Simulation summary

| Compound | Symmetry | Case | expt. | Theory | Remark | Result |
|---|---|---|---|---|---|---|
| intermetallic Sc3Mn2Ga6 | Pnma | - | - | r2SCAN | - | electron occupation of the 4p subshell per gallium atom 2.4; normalized first moment of the occupied Ga 4p projected density of states about E_F -3.32 eV |
| gallium aluminum nitride GaAlN2 | Pna21 | temperature: 300 | - | Boltzmann equation in the hybrid HSE06 | - | average lattice thermal conductivity at 300 K from the Boltzmann transport equation (HSE06) 111.81 W m-1 K-1; HSE06-BTE phonon thermal conductivity at 300 K, minimised over all directions 110.48 W m-1 K-1; lattice thermal conductivity anisotropy ratio κ_max/κ_min at 300 K (BTE, HSE06) 1.03; mode-averaged relative phonon linewidth ⟨Γ/ω⟩ (HSE06 + BTE, 300 K) 0.32 %; proportion of lattice thermal conductivity due to interband phonon tunnelling at 300 K (Boltzmann transport, HSE06) 0.14 % |
| intermetallic Ta2Pd | P4/nmm | +0.75% [001]/[100] shear strain | - | HSE06 | - | calculated VBM–CBM gap 0.00 eV |
| La3WO6Cl3 | P63/m | - | - | r2SCAN | - | electron occupation of the 5d subshell per lanthanum atom 1.1; band center ε_5d − E_VBM of occupied La states -2.45 eV; electron occupation of the 4f subshell per lanthanum atom 0.2; band center ε_4f − E_VBM of occupied La states -1.41 eV; electron occupation of the 5d subshell per tungsten atom 3.0; band center ε_5d − E_VBM of occupied W states -4.15 eV |
| TiTaPd | P4/nmm | - | - | r2SCAN | - | imaginary part of the interband dielectric function at 0.5 eV 61; imaginary part of the interband dielectric function at 0.75 eV 47; imaginary part of the interband dielectric function at 1 eV 34; imaginary part of the interband dielectric function at 1.25 eV 29; imaginary part of the interband dielectric function at 1.5 eV 27; imaginary part of the interband dielectric function at 2 eV 33 |
| P63cm GdInO3(10-10) on P42/mnm TiO2(110) | - | - | - | r2SCAN+rVV10 | - | work of separation 1.43 J m⁻²; shortest interfacial contact distance 1.78 Å; interface dipole potential -1.88 eV |
| intermetallic Ti5Pb | Cmmm | - | - | RPA@r2SCAN | doubtful: it includes the strain energy of another functional's geometry | formation energy from the elements -0.07 eV atom⁻¹ |
| intermetallic Pd3ZnAl2 | P4/mmm | - | - | r2SCAN | - | CIELAB lightness L* 83; a* 5; CIELAB b* 36; colour coordinate C* (CIELAB) 37 |
| titanium germanide TiGe | Pnma | (100) surface, Ti-terminated, with Ge beneath | - | r2SCAN | - | outward shift δz of outer Ti atoms with respect to mid-slab -0.45 Å |
| CuAu(101) in contact with Ga2O3(0001) (corundum type) | - | - | - | r2SCAN+rVV10 | this method failed a lab check: a work of adhesion's change between two substrates | work of separation 1.18 J m⁻²; work of adhesion (capped at twice the metal surface energy) 1.18 J m⁻²; contact angle 99 deg |
| barium strontium carbide Ba3SrC6 | P-1 | (2-21) surface | - | r2SCAN+rVV10 | - | specific surface energy 0.68 J m⁻² |
| Hf3O3N2 | Cm | Hf interstitial (Hf_i) | - | r2SCAN with HSE06 band edges | - | trap level E_t − E_v (+1/0) 3.29 eV; trap depth E_c − E_t (+1/0) 1.25 eV; trap level E_t − E_v (0/−1) 3.89 eV; trap depth E_c − E_t (0/−1) 0.65 eV; trap level E_t − E_v (−1/−2) 3.99 eV; trap depth E_c − E_t (−1/−2) 0.56 eV |
| a-SrTiO3 | - | Cl in an interstitial position (Cl_i), site-averaged | - | HSE06 | this method missed its lab check; a learned potential made the glass | E_vert(0→-1) referenced to the valence band maximum 3.19 eV; E_CBM − ε_vert(0→-1) 1.62 eV |
| cadmium zirconium chloride CdZrCl6 | P-31m | - | - | HSE06 | - | calculated VBM–CBM gap 4.56 eV |
| Ca2PdPt3As4 | P-4m2 | - | - | r2SCAN | - | V_zz at the Ca nucleus -0.24 ×10²¹ V/m²; Ca-site field-gradient asymmetry parameter 0.72; unsigned quadrupole coupling constant (QCC) of Ca 0.240 MHz; highest ν_NQR(Ca) 0.049 MHz |
| lithium uranium sulfide Li2US4 | Imma | - | - | HSE06 | - | calculated minimum vertical gap between the valence and conduction bands 1.67 eV; calculated band gap with SOC 1.33 eV; calculated smallest same-k valence-to-conduction gap with SOC 1.33 eV |
| strontium iron oxide Sr5Fe5O14 | Pmmm | - | - | HSE06 | - | magnitude of the largest Fe magnetic moment within atomic spheres 3.68 Bohr magnetons; magnitude of the largest O magnetic moment within atomic spheres 0.13 Bohr magnetons |
| orthorhombic Tb2TiO5 | - | - | - | r2SCAN | without LO-TO splitting | top zone-centre optical mode 860 cm^-1 |
| manganese copper germanide Mn2CuGe | P4/mmm | - | - | r2SCAN | - | C11 162 GPa; C12 54.0 GPa; C13 79.0 GPa; C33 167 GPa; C44 84.3 GPa; C66 63.9 GPa |
| InMoO3 | P21/m | - | - | r2SCAN | - | net magnetic moment μ 0.00 Bohr magnetons per atom |
| vanadium tungsten niobium carbide VWNbC3 | Imm2 | - | - | PET-OMat-S (machine-learned potential) | - | bulk modulus B 301 GPa |
| C12H12N2Te2 | P-1 | at 2 GPa | C12H12N2Te2 (P-1) at ambient pressure: volume = 11.63 Å³/atom (93 K, diffraction) | rVV10 | - | mean atomic volume 10.1 Å³ per atom |
| strontium calcium telluride Sr5CaTe6 | C2/m | (010) surface, Sr2Te2-terminated, with SrCaTe2 beneath, from the bulk band edges | - | HSE06 | - | valence band maximum below the vacuum level 4.85 eV |
| manganese cobalt aluminum boride Mn2CoAl2B2 | Cmmm | - | - | r2SCAN | - | density 5.72 g/cm³; ΔE vs. competing phases 19 meV/atom; cohesive energy (E_coh) 4.83 eV atom⁻¹; D(E_F) 0.37 per eV per atom |